{"compound": "hcp sodium", "measured": "volume 37.81 Å³/atom (5 K, diffraction)", "method": "DFT-PBE", "average volume per atom [Å³ per atom]": 37}
{"compound": "cubic PdLi2Te", "space_group": "No. 216", "method": "r2SCAN+rVV10", "average volume per atom [Å³ per atom]": 16}